Computed values

| compound | space group | system | functional | remark | result | measured |
|---|---|---|---|---|---|---|
| monoclinic strontium tetrachloroaluminate | P2/c, no. 13 | - | r2SCAN+rVV10 | - | mean Bader basin volume (Sr) 18.6 Å³; mean Bader basin volume (Al) 4.5 Å³; mean Bader basin volume (Cl) 33.3 Å³ | - |
| orthorhombic WPt3 | Pmmn, no. 59 | - | DFT-r2SCAN | - | mean Bader basin volume (W) 12.6 Å³; mean Bader basin volume (Pt) 16.1 Å³ | - |
| monoclinic Ba3CaPa2N6 | C2/m, no. 12 | - | DFT-r2SCAN | - | electron density of states mass 0.55 m_e; effective density of conduction states at 300 K 1e+19 per cm³; distance to the next conduction band 0.83 eV; hole mass 1.1 m_e; hole density of states mass 1.9 m_e; effective density of valence states at 300 K 6.8e+19 per cm³ | - |
| T′-phase lanthanum cuprate | - | -0.75% biaxial strain in the (100) plane | DFT-HSE06 | without LO-TO splitting | top optical phonon 508 cm⁻¹ | unstrained La2CuO4 (Cmce): highest zone-centre phonon 684 cm⁻¹ (10 K, infrared reflectance with Kramers-Kronig analysis) |